| Formula | Symmetry | Case | Method | Average volume per atom [Å^3/atom] | experiment |
|---|---|---|---|---|---|
| AlBN$_2$ | R3m, #160 | (0001) in-plane biaxial strain of -0.8% | SevenNet-0 (machine-learned potential) | 8.1 | - |
| NaCl-type MgSe | - | - | DFT (LDA) | 19.6 | - |
| CdSn2 | P6/mmm | - | DFT (r2SCAN) | 26.6 | - |
| CuBeF4 | P21/c | - | r2SCAN+rVV10 | 11.2 | - |
| Ge$_2$SiC | P$\bar{4}$m2, #115 | - | DFT (PBE) | 16.9 | - |
| beta-cristobalite SiO$_2$ | I$\bar{4}$2d, #122 | +1% uniaxial strain parallel to [001] | non-SCC DFTB (tight binding) | 14.1 | unstrained SiO2 (P3221): volume 12.55 Å³/atom (diffraction) |
| cubic BaF$_2$ | - | - | RPBE | 21.3 | volume 19.86 Å³/atom (diffraction) |
| La$_2$Te$_2$S | P$\bar{3}$m1, #164 | - | SevenNet-l3i5 (machine-learned potential) | 36.2 | - |
| MgO | - | (001) in-plane biaxial strain of -1% | DFT (PBEsol) | 9.2 | unstrained MgO (Fm-3m): volume 9.35 Å³/atom (300 K, diffraction) |
| AuCu3-type ScPd$_3$ | - | - | PET-OMAD-S (machine-learned potential) | 15.4 | volume 15.63 Å³/atom (diffraction) |
| bcc V | - | (001) in-plane biaxial strain of -1% | DFT (PBEsol) | 12.8 | unstrained V (Im-3m): volume 13.88 Å³/atom (diffraction) |
| RbSn$_2$Cl$_5$ | I4/mcm, #140 | - | r2SCAN+rVV10 | 28.0 | - |
| Bi$_4$FeSe$_4$ | P$\bar{3}$m1, #164 | - | DFT (r2SCAN) | 29.4 | - |
| MgGe$_2$As$_2$S$_2$ | R$\bar{3}$m, #166 | - | r2SCAN+rVV10 | 22.4 | - |
| Te2V2O9 | Fdd2 | - | PET-MAD-S 1.6 (machine-learned potential) | 13.3 | volume 13.21 Å³/atom (diffraction) |
| La$_5$Rh$_3$Sb$_2$ | I2$_1$3, #199 | non-spin-polarized | DFT (r2SCAN) | 26.2 | - |